Calculated properties

Zr11Lu12PO41N [Cm], pH: 7 by a Pourbaix diagram (r²SCAN, with tabulated energies of ions and oxides) => thermodynamic driving force for aqueous decomposition at pH 7 and a potential of 1.23 V 0.28 eV per atom, atomic fraction lost to dissolution or gas evolution at pH 7 and 1.23 V (excluding O and H) 48 %, Pilling–Bedworth ratio for the O-containing solids formed at pH 7 and 1.23 V 0.5